Crystal & Space group & Case & Theory & Average volume per atom [Å^3/atom] & lab value \\
\hline
MgSb$_2$F$_8$ & C2/m & - & r2SCAN+rVV10 & 14.5 & - \\
Li14MnCuO9 & P3 & - & r²SCAN & 9.1 & - \\
K$_5$Na$_3$Ta$_3$Nb$_5$O$_{24}$ & P1 & - & r²SCAN & 12.7 & - \\
MnFeCo$_6$Ga$_4$ & Cmmm & m/n superlattice, m = 2, n = 2 & GGA-PBEsol & 11.5 & - \\
2H-SiC & P63mc & - & MACE-MPA-0 (machine-learned potential) & 10.6 & volume = 10.34 Å³/atom (diffraction) \\
HfWSe$_4$ & P2/m & under biaxial strain of +2.25% in the (001) plane & r2SCAN+rVV10 & 23.2 & - \\
OsTeSe & P213 & - & r2SCAN+rVV10 & 19.8 & - \\
Ta$_4$W$_5$ & P$\bar{3}$m1 & - & EAM (force field) & 16.7 & - \\
WZrSi$_2$ & P2$_1$/m & - & r2SCAN+SOC & 15.8 & - \\
Mg$_2$GeSiN$_4$ & I$\bar{4}$ & - & GGA-PBEsol & 11.2 & - \\
Y$_6$Si$_2$TeS$_3$ & C2/m & - & r²SCAN & 24.0 & - \\
Co$_3$AlSi$_5$ & Imm2 & - & r²SCAN & 12.9 & - \\
ZnInGaSnN$_4$ & Aem2 & 100% unlike-species pairs, Cm ordering & PET-OMat-S (machine-learned potential) & 13.9 & - \\
BaCdSbH & P4/nmm & - & r2SCAN+rVV10 & 25.0 & - \\
CaGeO$_3$ wollastonite & P$\bar{1}$ & under biaxial strain of +2.4% in the (001) plane & GGA-PBEsol & 14.9 & unstrained CaGeO3 (P-1): volume = 14.31 Å³/atom (diffraction) \\
LaEuSe$_2$ & R$\bar{3}$m & - & r2SCAN+rVV10 & 27.9 & - \\
La4CuO7 & C2/m & +1.6% uniaxial strain along [100] & r²SCAN & 15.2 & - \\
Cu2CdSnTeSe3 & Cm & - & r2SCAN+rVV10 & 25.5 & - \\
Ca$_5$RhPd$_4$ & P4/mmm & - & r²SCAN & 21.0 & - \\
SmAg2Ge2 & I4/mmm & - & GGA-PBEsol & 19.8 & - \\
Rb$_4$KU$_3$O$_{12}$ & Im$\bar{3}$m & - & r²SCAN & 17.3 & - \\
CaS$_3$ & Aea2 & - & SOGGA & 21.0 & - \\
Ba$_2$Ir$_2$GeSi & P4mm & - & r2SCAN+rVV10 & 27.9 & - \\
SnGe$_3$Te$_4$ & Pmmm & - & GGA-PBEsol & 27.0 & - \\